formula & space group & method & result & measured \\
\hline
SrCuPF & P4/nmm, no. 129 & PBEsol & single-crystal elastic constant C33 94.76 GPa; single-crystal elastic constant C44 48.40 GPa; Poisson's ratio ν$_{H}$ in the Hill approximation 0.274; longitudinal acoustic velocity (polycrystalline average) 5.043 km s⁻¹; transverse elastic wave velocity in the polycrystal 2.812 km s⁻¹; Θ$_{D}$ (elastic) 365.0 K & - \\
zinc-blende cadmium monosulfide & F$\bar{4}$3m, no. 216 & PBE & single-crystal elastic constant C33 66.5 GPa; single-crystal elastic constant C44 25.8 GPa; single-crystal elastic constant C66 25.8 GPa & - \\
LaRu2Ga2 & I4/mmm & HSE06 & single-crystal elastic constant C33 153.8 GPa; single-crystal elastic constant C44 14.80 GPa; Poisson's ratio ν$_{H}$ in the Hill approximation 0.362; longitudinal acoustic velocity (polycrystalline average) 4.036 km s⁻¹; transverse elastic wave velocity in the polycrystal 1.875 km s⁻¹; Θ$_{D}$ (elastic) 235.8 K & - \\
Nb$_{2}$VC$_{2}$ & P4/mbm, no. 127 & HSE06 & single-crystal elastic constant C33 517.0 GPa; single-crystal elastic constant C44 153.3 GPa; maximum zone-centre vibrational frequency of the computational cell 640.7 cm^-1; Nb$_{3}$C$_{2}$–V$_{3}$C$_{2}$ mixing energy (P4/mbm endmembers as reference) -72.32 meV atom⁻¹; Poisson's ratio ν$_{H}$ in the Hill approximation 0.275; longitudinal acoustic velocity (polycrystalline average) 8.062 km s⁻¹ & - \\
SrPdGe3 & I4mm & PBEsol & single-crystal elastic constant C33 125.5 GPa; single-crystal elastic constant C44 38.68 GPa; Poisson's ratio ν$_{H}$ in the Hill approximation 0.318; longitudinal acoustic velocity (polycrystalline average) 4.340 km s⁻¹; transverse elastic wave velocity in the polycrystal 2.242 km s⁻¹; Θ$_{D}$ (elastic) 274.3 K & Debye temperature 268 K (polycrystal, calorimetric, low-temperature heat capacity) \\
LuYAsSb & R3m, no. 160 & HSE06 & single-crystal elastic constant C33 123.5 GPa; single-crystal elastic constant C44 62.45 GPa; Poisson's ratio ν$_{H}$ in the Hill approximation 0.227; longitudinal acoustic velocity (polycrystalline average) 4.345 km s⁻¹; transverse elastic wave velocity in the polycrystal 2.584 km s⁻¹; Θ$_{D}$ (elastic) 286.4 K & - \\
tungsten tetraboride (WB$_{4}$) & P6$_{3}$/mmc, no. 194 & rVV10 & single-crystal elastic constant C33 958 GPa; single-crystal elastic constant C44 142 GPa; single-crystal elastic constant C66 220 GPa & - \\
rutile magnesium difluoride & - & SCAN & single-crystal elastic constant C33 217 GPa; single-crystal elastic constant C44 58.9 GPa; single-crystal elastic constant C66 106 GPa & C33 201 GPa (single crystal), C44 55.2 GPa (single crystal, 298 K, ultrasonic pulse), C66 96 GPa (single crystal) \\